With r2SCAN+rVV10, we obtain for La4Bi2PTe (P2/m) a shear elastic modulus of 34.5 GPa, a Young's modulus E of 87.1 GPa, a Poisson's ratio (μ) of 0.26, a density of 7.05 g cm⁻³, a bulk modulus under hydrostatic loading of 61.0 GPa and an A^U of 1.6.
Calculations on CdHg3Zn4S8 (P3m1) with r2SCAN yield a stiffness matrix element C13 of 47.14 GPa, a stiffness matrix element C33 of 125.2 GPa, a stiffness matrix element C44 of 18.83 GPa, a Voigt-Reuss-Hill Poisson ratio ν_VRH of 0.350, a speed of sound (longitudinal, polycrystalline) of 4.106 km s⁻¹ and a S-wave velocity of the polycrystalline material of 1.973 km s⁻¹.
With r2SCAN+rVV10, we obtain for Tl3UGe2Te6 (C2/m) a net magnetization of 0.00 Bohr magnetons per atom.
Calculations on RbSbF4 (C2) with r2SCAN yield an average electron effective mass of 1.41 m_0.
With PBE0, we obtain for a complex of a Si monovacancy and a F substitutional on O in sinoite (Si₂N₂O) (remark: F_O–v_Si(-3) may not be converged; the host may rearrange around v_Si(-2); v_Si can rearrange into a lower defect) a binding energy E_b (energy released on pairing) for (F_{O}–V_{Si})³⁻ from F_{O}⁻ + V_{Si}²⁻ of 5.05 eV.
Calculations on Sc4Hf4Zr (C2/m) with r2SCAN yield an imaginary dielectric function ε_2 (interband only) at 3 eV of 13 and an imaginary dielectric function ε_2 (interband only) at 5 eV of 7.0.
When unstrained SiO2 (P3221) is measured, the volume is 12.56 Å³/atom (298 K, diffraction). Calculations on SiO₂ (C2) (+0.75% [100] uniaxial strain) with Tersoff (force field) yield a volume of 18.8 Å³/atom.
With r2SCAN+rVV10, we obtain for ordered Mg₀.₄Hg₀.₂Zn₀.₄Se (I4̄m2) (at 300 kelvin) a lattice thermal conductivity (k_L) of 2.4 W/m·K, a lattice contribution to thermal conductivity in the isotopically pure limit of 2.5 W/m·K, a lattice thermal conductivity κ_L for 100 nm grains of 1.9 W/m·K, a lattice thermal diffusivity α_L of 1.5 mm²/s, a C_V of 1.55 MJ/(m³ K) and a C_v-weighted anharmonic phonon linewidth as % of frequency of 2.9.
Calculations on Pb₂TeBr₂ (R3̄m) with SCAN+rVV10 yield an average electron effective mass of 0.23 m_0.
Calculations on Mg₂Pt₅Ge(201) surface (Pbam) with r2SCAN (remark: on (201), O next to Mg, H to Pt) yield a r²SCAN barrier height ΔE‡ for dissociating adsorbed H₂O of 0.78 eV and a H₂O dissociation TS energy (r2SCAN) of -0.061 eV.
With r2SCAN, we obtain for Pd2PtP (Pnma) a ħω_p (intraband, unscreened) of 3.48 eV, a lowest bare plasma energy over all polarisations of 3.31 eV, a lowest bulk plasmon energy of 18.59 eV, a negative of the ratio of the real to the imaginary part of the permittivity at 633 nm of 0.21, a solar absorptivity of the opaque material of 43 % and a visible light transmission (VLT) through a 10 nm film of 30 %.
Calculations on a neutral Fe monovacancy in Ru₂FeAl (P4/mmm) (32-site supercell) with r2SCAN yield a DOS within ~0.4 eV of E_F of 0.689 states/eV per atom, a spin polarisation in the vicinity of the Fermi level of 14.05 %, a net spin magnetisation per cell of 21.1 μ_B and a largest atomic spin magnetic moment of 3.065 μ_B.
With r2SCAN+DMFT at 600 K with a fixed double counting, we obtain for Mn₂Al (I4/mmm) a magnetic-ion character at the poorer band edge in DMFT, set to 0 if gapless or if a wide band determines the gap of 0.00 %.
With r2SCAN with HSE06 band edges, we obtain for MgRh on GaSb(001) (remark: this method failed its lab check) an n-type Schottky barrier of 0.37 eV and a p-type Schottky barrier of 0.16 eV.
Calculations on GdBi₄O₈ (Cm) with r2SCAN yield a DOS at E_F of 0.053 per eV per atom.
With HSE06, we obtain for MgBe8P6 (P2/m) a calculated minimum direct energy gap of 1.50 eV.
With r2SCAN, we obtain for MgAl₂O₄ (R3m) a conduction-band density-of-states effective mass of 0.44 m_0, an effective DOS N_c (T = 300 K) of 7.4e+18 cm⁻³, an energy distance from the lowest conduction band to the next of 0.56 eV, a hole effective mass of 7.0 m_0, a m_dh* of 11 m_0 and an effective density of states in the valence band at 300 K of 9.4e+20 cm⁻³.
Calculations on NaSi₆ (Cmcm) with HSE06 yield a volume of 18.9 Å³/atom.
Calculations on MgTaV₂O₆ (P1) with r2SCAN+U yield a stiffness matrix element C11 of 288 GPa, a stiffness matrix element C12 of 125 GPa, a stiffness matrix element C13 of 127 GPa, a stiffness matrix element C22 of 274 GPa, a stiffness matrix element C23 of 125 GPa and a stiffness matrix element C33 of 285 GPa.
With HSE06 with spin–orbit coupling, we obtain for electrons in NaSb (P21/c) a highest power factor normalised by the relaxation time at 300 K of 5.2 ×10¹⁰ W/(m K² s), a highest power factor normalised by the relaxation time at 600 K of 17 ×10¹⁰ W/(m K² s) and a highest power factor normalised by the relaxation time at 900 K of 30 ×10¹⁰ W/(m K² s).
With r2SCAN with HSE06 band edges, we obtain for an O monovacancy in ordered Hf₀.₇₅Zr₀.₂₅O₂ (I4̄2m) (8i Wyckoff site with reduced coordinates (0.25, 0.25, 0.35)) (remark: further charges may be stable) a zero-phonon line for hole capture in charge state 0 of 4.50 eV, a Franck-Condon shift d_FC for capture of a hole by a center of charge 0 of 1.21 eV, an average vibrational quantum for hole capture by a center of charge 0 of 46 meV, a lower bound on the electron–phonon coupling strength (Huang–Rhys S) for hole capture at defect charge 0 of 26.5, a classical activation barrier to radiationless hole capture at a centre of charge 0 of 2.23 eV and a peak emission energy E_em for hole capture at charge 0 (if radiative) of 3.29 eV.
With r2SCAN with spin–orbit coupling, we obtain for TlTbTe2 (R-3m) (remark: The undoped crystal's own electrons and holes change the coefficient by 10 μV/K or more up to 10¹⁸ per cm³ at 900 K, and the second set's often at heavier doping and lower temperature too. Those values hang on the gap, and on giving electrons and holes the same relaxation time. r2SCAN usually makes a gap too narrow. In the DFT code and without spin-orbit coupling, HSE06 gives these bands a gap of 0.94 eV) an intrinsic σ/τ at 600 K of 0.016 ×10¹⁸ per Ω m s and an intrinsic σ/τ at 900 K of 0.21 ×10¹⁸ per Ω m s.
With r2SCAN, we obtain for Ac₂Ge₃ (I4̄2d) a bulk modulus B of 62 GPa.
Calculations on In2Ga2AlSb5 (I-4m2) with PBEsol yield a volume of 31.0 Å³/atom.
With HSE06, we obtain for interstitial O in amorphous Si4O5N2 (mean over sites) (remark: this method missed its lab check in oxides; a learned potential made the glass; HSE06 spreads holes too much in silica) an unrelaxed charge transition level from E_VBM, -1 → -2 in the -1 geometry of 4.87 eV and an energy separation from the vertical -1 → -2 level up to the conduction band edge of 0.56 eV.
Calculations on sulfoapatite Ba₁₀(PO₄)₆S(011̄2) surface (top layer BaO (out of Ba₃O), then O, O (out of PO₃), half a layer of Ba, PO₂ (out of PO₃), 2 Ba (out of Ba₃O) and Ba, from the bulk band edges) with HSE06 yield a valence band maximum below the vacuum level of 4.56 eV.
Calculations on a-Ge₄₂Te₂₂Se₁₂S₂₄ (at.%) with r2SCAN with HSE06's shift (remark: a learned potential made the glass; this method failed a lab check: Tauc gap, between like materials) yield a calculated E_Tauc of 0.806 eV.
With r2SCAN, with a core hole, we obtain for Cu3Mo2O9 (P-1) an average O 1s core-electron binding energy (CEBE) in the core-hole approach of 529.22 eV.
Calculations on Ag₅SbO₄ (C2/m) with r2SCAN yield an imaginary dielectric function ε_2 (interband only) at 3 eV of 5.6 and an imaginary dielectric function ε_2 (interband only) at 5 eV of 3.8.
Calculations on Sr₂NiSn₆ (P3̄m1) with r2SCAN yield a bulk modulus B of 42 GPa.
With r2SCAN+U, we obtain for Mn₃Fe₄V₆O₂₄ (P1̄) a stiffness matrix element C45 of 0.2 GPa, a stiffness matrix element C46 of -4.0 GPa and a stiffness matrix element C56 of 2.0 GPa.
Calculations on huntite-type TbAl₃(BO₃)₄ (at 300 kelvin) with r2SCAN yield a phonon frequency below which 50% of the heat is carried of 107 cm-1 and a phonon frequency below which 90% of the heat is carried of 287 cm-1.